Calculated properties

Formula & Space group & Case & Functional & Remark & Result & experimental value \\
\hline
BaPd2P2 & P4/mmm & - & r2SCAN & - & highest phonon energy ħω_max 46 meV & - \\
MgIn2(BO3)2 & P-1 & - & r2SCAN & - & indium 5s occupation number per atom 0.9; centroid of the occupied In 5s PDOS (E_VBM = 0) -4.41 eV; indium 5p occupation number per atom 1.0; centroid of the occupied In 5p PDOS (E_VBM = 0) -3.49 eV; boron 2p occupation number per atom 1.0; centroid of the occupied B 2p PDOS (E_VBM = 0) -5.52 eV & - \\
Y3Ga3Cr2O12 & Ia-3d & - & HSE06 & - & computed direct band gap 4.88 eV & - \\
RuIrCo4 & C2/m & - & PBEsol+SOC & - & net magnetic moment μ 1.26 μB per atom & - \\
C12H12BN8Tl & P-1 & (100) slab, top layer Tl, then H & r²SCAN+rVV10 & - & mean tensile surface stress (τ11 + τ22)/2 0.1 N/m & - \\
Nb6I13F & Aea2 & - & r²SCANh & - & V/N 37.1 Å3/atom & - \\
indium(II) sulfide & Fm-3m & - & PBEsol & - & V/N 21.8 Å3/atom & InS (Pnnm): volume = 23.29 Å³/atom (diffraction) \\
β-cobalt tetraborate & - & ferromagnetic (001) planes stacked antiferromagnetically & PBEsol & - & V/N 7.5 Å3/atom & - \\
SrCaS2 & P4/nmm & - & r²SCAN+rVV10 & without LO-TO splitting & highest Γ-point phonon frequency 291 cm-1 & - \\
Mg2Pd6Au & P42/mnm & - & r2SCAN & - & formation enthalpy -0.46 eV atom⁻¹ & - \\
Re6OsPt & P-6m2 & - & PBEsol & - & V/N 14.4 Å3/atom & - \\
CaLaAg2Pb2 & P-3m1 & - & HISS & - & V/N 26.9 Å3/atom & - \\
LiGeBO4 & I-4 & at 600 kelvin & r2SCAN & - & third-order anharmonic force in classically sampled thermal configurations as a percent of the harmonic force 19; four-phonon scattering as a percentage of all scattering of heat-carrying phonons 9; wave-like tunneling share of κL in percent 3 & - \\
PbScInCl6 & P312 & - & r²SCAN+rVV10 shifted to the HSE06 gap & - & E_onset (direct absorption, α = 1/μm) 3.89 eV; computed absorption onset energy minus bandgap 0.08 eV; E_onset (direct absorption, α = 10/μm) 4.03 eV; absorption coefficient at 589 nm from direct transitions 0.00 per μm; ideal solar cell efficiency for a 0.5 μm thick absorber with direct absorption only 0.1 % & - \\
Y8CAs4S3 & R-3m & - & r2SCAN & - & principal EFG component Vzz at the C site -0.35 ×10²¹ V/m²; quadrupole asymmetry parameter for carbon 0.00; principal EFG component Vzz at the S site -1.65 ×10²¹ V/m²; quadrupole asymmetry parameter for sulfur 0.27; S quadrupolar coupling constant CQ (absolute value) 2.77 MHz; highest zero-field quadrupole resonance frequency of the S nuclei 1.40 MHz & - \\
hexagonal BN(0001)/LaSF(001) interface & - & - & r²SCAN+rVV10 with HSE06 band edges & - & barrier height for holes going from BN to LaSF 0.04 eV; barrier height for electrons going from LaSF to BN 3.20 eV & - \\